Calculated properties

Calculations on anti-rutile dititanium nitride with r2SCAN+rVV10 yield a compression modulus of 220 GPa.

Calculations on Pt3Ni3Cd2 (Pmmm) with SevenNet-0 (machine-learned potential) yield a compression modulus of 171 GPa.

With r2SCAN, we obtain for CaCu$_3$O$_4$ (Pm$\bar{3}$n) a compression modulus of 168 GPa.

Calculations on Mn$_2$GaN (P6$_3$/mmc) with PBEsol yield a compression modulus of 194 GPa.

With r2SCAN+rVV10, we obtain for Th$_4$AuAs$_3$ (R$\bar{3}$m) a compression modulus of 104 GPa.

Calculations on ThSiS$_4$ (I$\bar{4}$2d) with r2SCAN yield a compression modulus of 54 GPa.

With SevenNet-0+D3(BJ) (machine-learned potential), we obtain for Hf$_4$TiS$_5$Se$_5$ (P3m1) a compression modulus of 42 GPa.

Calculations on LiCa$_2$SbO (P4/mmm) with PBEsol yield a compression modulus of 61 GPa.

Calculations on TcGaSi (I4mm) with r2SCAN yield a compression modulus of 202 GPa.

Calculations on Mn$_4$Ni$_3$Al (Immm) with MACE-MPA-0 (machine-learned potential) (remark: doubtful: it relaxed to a cell whose proportions differ from the given one's by over 8%) yield a compression modulus of 102 GPa.

Calculations on La4Pt3Te (P63/mmc) with r2SCAN yield a compression modulus of 71 GPa.

With PBEsol, we obtain for ScInS$_2$ (R3m) a compression modulus of 53 GPa.

With r2SCAN, we obtain for SrTaIr (P4/nmm) a compression modulus of 60 GPa.

With r2SCAN, we obtain for Nd2Cu2O5 (Pbam) a compression modulus of 146 GPa.

With r2SCAN, we obtain for ScPd6Si4 (P-6m2) a compression modulus of 176 GPa.

Calculations on As$_2$Te$_3$O$_{11}$ (P$\bar{1}$) with r2SCAN+rVV10 yield a compression modulus of 38 GPa.

Calculations on Mg$_2$NiZn (Fm$\bar{3}$m) with HSE06 yield a compression modulus of 72 GPa.

With revPBE+D3, Reuss's bound, as under hydrostatic pressure, we obtain for delafossite palladium cobalt oxide a compression modulus of 206 GPa. In the lab, it shows a bulk modulus of 224 GPa (3-layer polytype, powder, high-pressure XRD to 10 GPa).

With r2SCAN+rVV10, we obtain for Ba$_2$Ca$_2$Bi$_2$S (I4/mmm) a compression modulus of 36 GPa.

Calculations on Sr$_2$In$_2$SnS$_7$ (P2$_1$/m) with r2SCAN+rVV10 yield a compression modulus of 60 GPa.

With HSE06, we obtain for TaCuZn$_2$ (P4/mmm) a compression modulus of 134 GPa.

Calculations on La$_2$Ir$_4$GeSi$_3$ (P$\bar{4}$m2) with PET-OMat-S (machine-learned potential) yield a compression modulus of 158 GPa.

With r2SCAN+U, we obtain for CaMn$_3$O$_5$ (P2$_1$/m) a compression modulus of 135 GPa.

With PBEsol, we obtain for AuPbTeF (P4/nmm) a compression modulus of 66 GPa.

With r2SCAN, we obtain for ScMg3Zn8 (R3m) a compression modulus of 79 GPa.

Calculations on Pa$_2$Fe$_3$Co (P6$_3$/mmc) with r2SCAN yield a compression modulus of 128 GPa.

Calculations on Zr$_8$CoNi$_3$Pd$_4$Sn$_8$ (I$\bar{4}$m2) with r2SCAN yield a compression modulus of 128 GPa.

With r2SCAN, we obtain for La2IrGa (P21/m) a compression modulus of 60 GPa.

Calculations on NiPtGe2 (P21/m) with r2SCAN yield a compression modulus of 155 GPa.

With r2SCAN, we obtain for MgHfMoO6 (P42nm) a compression modulus of 176 GPa.

Calculations on La$_2$ZnGa$_3$Al$_4$ (P$\bar{4}$m2) with PBEsol yield a compression modulus of 78 GPa.

Calculations on Cr$_4$AlB$_4$ (Immm) with PBEsol yield a compression modulus of 271 GPa.